Formula & Space group & Case & experiment & Theory & Remark & Result \\
\hline
FeIrGa & #189 & - & - & r2SCAN & - & V/N 14.0 Å³/atom \\
C17H15NO4 & P1 & - & - & r2SCAN+rVV10 & - & formation energy relative to the convex hull 306 meV/atom; cohesive energy (E_coh) 5.04 eV/atom; D_calc 1.46 g cm⁻³ \\
CaSi2O5 & P-1 & Al on Si's site, site 1a at 0 0 0, in the growth that favours it most & - & r2SCAN with HSE06 band edges & further charges may be stable & defect formation energy at mid-gap -0.96 eV \\
Li2Al2Se3Te & C2 & - & - & SCAN & - & calculated band gap Eg 3.11 eV \\
SrBi2O6 & #162 & - & - & r2SCAN & - & formation energy relative to the convex hull 21 meV/atom; cohesive energy (E_coh) 4.09 eV/atom; D_calc 6.92 g cm⁻³; E_form (SOC) -1.391 eV/atom \\
Zr2TiPd2Ni2As4 & P1 & neutral Ni interstitial, 33-atom cell, from the pure elements & - & r2SCAN+rVV10 & - & formation energy E_f 0.22 eV \\
Ba2La3Si3O12F & P63/m & - & - & an estimate of Ce³⁺'s light (r2SCAN+U ΔSCF and a learned potential's force constants) & - & estimated Stokes shift of the Ce³⁺ emission 0.29 eV; estimated FWHM of each of the two Ce³⁺ emission bands at room temperature 221 meV \\
Nb3B4 & #71 & - & - & r2SCAN & - & bulk modulus 284 GPa \\
Cs2Rh2PtGe3 & #63 & (010) surface plane & - & PBEsol & - & vacuum work function 1.40 eV \\
NbMo7Ge4Si12 & #123 & - & - & r2SCAN & - & V/N 13.9 Å³/atom \\
C18H18N8NiO2 & #2 & - & volume 10.50 Å³/atom (298 K, diffraction) & r2SCAN+rVV10 & - & V/N 9.6 Å³/atom \\
C6H5N3OSe & P21 & at 6 GPa & - & revPBE0 & - & calculated band gap Eg 3.57 eV \\
Ti2Ge3Si & #51 & (102) surface plane & - & r2SCAN & - & vacuum work function 4.81 eV \\
CaTaIr & #129 & - & - & r2SCAN & - & absolute value of eQV_zz/h at the tantalum nucleus 1242 MHz; highest nuclear quadrupole resonance frequency of tantalum 266 MHz \\
stack of two CaCl2O4 monolayers & - & - & - & r2SCAN+rVV10 & this method failed a lab check: normal stiffness & interlayer normal stiffness 67.7 GPa/nm \\
YAlTiO5 & #55 & - & - & r2SCAN & - & bulk modulus 189 GPa \\
LaAuGe3 & #63 & - & - & r2SCAN & - & ε″ (interband, 0.5 eV) 77; ε″ (interband, 0.75 eV) 34; ε″ (interband, 1 eV) 27; ε″ (interband, 1.25 eV) 28; ε″ (interband, 1.5 eV) 31; ε″ (interband, 2 eV) 23 \\
Sr4InAl & #2 & - & - & r2SCAN & - & ΔEf -0.26 eV/atom \\
LiBaPmSe3 & P21/m & - & - & r2SCAN+rVV10 & - & nearest-neighbour Li–Se distance 2.52 Å; nearest-neighbour Pm–Se distance 2.90 Å; nearest-neighbour Ba–Se distance 3.30 Å \\
Nb5SiAs2 & #140 & - & - & PET-MAD-S 1.6 (machine-learned potential) & - & ΔEf -0.70 eV/atom \\
Ag2CuVTe4 & #111 & - & - & r2SCAN+rVV10 and r2SCAN & - & hole Fröhlich parameter αh 0.288; hole polaron binding energy 3.5 meV; hole effective mass including the polaron correction 0.57 m₀; effective LO phonon energy ħω_LO 12 meV \\
Sc2Pt3Si2 & Pbam & - & - & r2SCAN & - & ΔEf -1.27 eV/atom \\
La2Bi2O7 & #4 & - & - & r2SCAN + SOC & - & VB spin splitting 18 meV; energy separation of the spin-split conduction bands 0.00 meV; coefficient α of the linear-in-k spin splitting in the conduction band 0.06 eV Å \\
rock-salt indium(III) nitride & - & - & InN (phase not stated): band gap 0.7 eV (approximate, revised value) & HSE06 & - & calculated band gap Eg 1.05 eV \\